Crystal & Space group & System & Theory & Remark & Result & experiment \\
\hline
HgTi & P4/mmm, tetragonal & - & r²SCAN & - & bulk elastic modulus 115 GPa & - \\
In2O3: In2O3 with 4 O added, in charge state −2, structure 2bbfd9 & - & - & PBEsol & - & E − E$_{initial}$ -0.43 eV & - \\
CrSeCl & Pmmn & - & r2SCAN+rVV10 & - & electron effective mass m* 0.60 m₀ & - \\
rock-salt ScN & - & at 6 GPa & GGA-PBEsol & - & atomic volume 10.8 A^3/atom & ScN (Fm-3m) at ambient pressure: volume 11.39 Å³/atom (diffraction) \\
K3MoO4(OH) & Cc & - & r²SCAN & - & atomic volume 17.0 A^3/atom & - \\
Y3Sc3FePd2 & P-62m & - & GGA-PBE & - & maximum local moment m$_{max}$ 1.15 μ_B; spontaneous magnetization 0.01 T; abs((N_↑ − N_↓)/(N_↑ + N_↓)) at E$_F$ 3 %; energetic preference for ferromagnetism over the lowest-lying alternative ordering 9.6 meV per magnetic atom & - \\
Lu2Ni3AlSi4 & Ibam & - & GGA-PBE & - & atomic volume 15.0 A^3/atom & - \\
CaLaAu2Pb2 & P-4m2 & - & r²SCAN & - & atomic volume 28.5 A^3/atom & - \\
CuAu-ordered Ga2PAs & P-4m2 & +0.75% biaxial strain in the (001) plane & GW (G0W0 from PBE) & - & calculated smallest valence-to-conduction band gap at the same k-point 1.744 eV & GaP0.5As0.5 (alloy, F-43m): smallest direct gap 2.04 eV (polycrystal, 1e+17 carriers per cm³, 300 K, electroreflectance) \\
CaNi2 & P6/mmm & - & r²SCAN & - & net magnetic moment μ 0.04 Bohr magnetons per atom & - \\
La2CdMnO6 & P21/c & - & GGA-PBE & - & D$_{calc}$ 6.76 g/cm^3; E$_{hull}$ (compound itself excluded from the hull) -29 meV/atom; cohesive energy E$_c$ 5.66 eV per atom & - \\
zinc-blende ZnTe & - & - & LDA & - & atomic volume 26.7 A^3/atom & volume 28.22 Å³/atom (diffraction) \\
rutile TiO2 & P42/mnm & - & GGA-PBE & - & average electronic part of the relative permittivity 7.926; orientationally averaged refractive index in the long-wavelength limit 2.815 & electronic permittivity 7.33 (rutile, low temperature), refractive index 2.6 (rutile, single crystal, at 1000 nm) \\
Zn$_4$Li$_4$PN$_3$ & P$\bar{4}$3m, cubic & - & WC & - & alloy formation enthalpy from the F$\bar{4}$3m parent compounds LiZnP and LiZnN 108.0 meV/atom & - \\
FeCsF$_4$ & P4/mmm, tetragonal & - & HSE & - & calculated minimum direct energy gap 4.96 eV; D$_{calc}$ 4.25 g/cm^3 & - \\
VKCl$_3$ & P6$_3$/mmc, hexagonal & double counting: following, kelvin: 600 & PBEsol+DMFT at 600 K, paramagnetic & - & calculated energy gap of the paramagnetic state from dynamical mean-field theory 2.3 eV; largest persistent on-site moment along one axis in the paramagnetic DMFT solution 2.9 μ_B; largest equal-time local moment along one axis in DMFT 3.01 μ_B & - \\
ScB3N4 & P-43m & - & GGA-PBEsol & - & calculated smallest valence-to-conduction band gap at the same k-point 3.477 eV & - \\
SiC & P3m1, trigonal & - & PBE0@PBE & - & calculated band-gap energy 3.29 eV & SiC (4H polytype, P63mc): band gap 3.26 eV \\
ZnMg$_3$O$_4$ & Pm$\bar{3}$m, cubic & -2% biaxial strain in the (001) plane & r²SCAN & doubtful & directionally averaged hole effective mass (harmonic mean) 0.874 m₀ & - \\
Nb$_2$Mg$_4$O$_9$ & P$\bar{3}$c1, trigonal & - & HSE & - & net magnetic moment μ 0.00 Bohr magnetons per atom & - \\
PbAgO$_2$ & R$\bar{3}$m, rhombohedral & - & r²SCAN & - & formation energy from the elements -0.57 eV per atom & - \\
OsU$_2$C$_2$ & I4/mmm, tetragonal & - & PBEsol, Reuss's bound at 300 K & - & B$_R$ (300 K, PBEsol) 212 GPa & - \\
ZrTe$_2$Cl$_5$ & P$\bar{1}$, triclinic & - & r2SCAN+rVV10 & - & calculated band-gap energy 1.21 eV & - \\
KSbI4 & C2/m & - & derived from a calculation of effective masses (r2SCAN on HSE06+D3's structure, without spin-orbit coupling) & - & avg. in-plane m$_h$* from r2SCAN 0.72 m₀ & - \\